Computed values

We ran r²SCAN on Ti10Mn7C2 [I4/mmm] and found that its bulk modulus B is 114 GPa.
We ran r²SCAN on CoIr<sub>2</sub>MgSb<sub>3</sub>TaV [Cc, no. 9] and found that its bulk modulus B is 158 GPa.
When C40 NbSi<sub>2</sub> [P6<sub>4</sub>22, no. 181] is calculated with r²SCAN, the bulk modulus B is 184 GPa. Experimentally, it has a bulk modulus of 191.5 GPa (single crystal, resonant ultrasound spectroscopy).
When Cd<sub>2</sub>Y [Cmcm, no. 63] is calculated with MACE-MPA-0 (machine-learned potential), the bulk modulus B is 50 GPa.
We ran r²SCAN on Ba<sub>3</sub>K<sub>2</sub>O<sub>15</sub>Ta<sub>2</sub>W<sub>2</sub> [P-3m1, no. 164] and found that its bulk modulus B is 131 GPa.
We ran r²SCAN on tetragonal DyRh2Si2 [I4/mmm] and found that its bulk modulus B is 168 GPa.
When PtSc<sub>2</sub>Zn [P4/mmm, no. 123] is calculated with r²SCAN, the bulk modulus B is 108 GPa.
We ran r²SCAN on Mn<sub>2</sub>P<sub>2</sub>Sr [I4/mmm, no. 139] and found that its bulk modulus B is 56 GPa.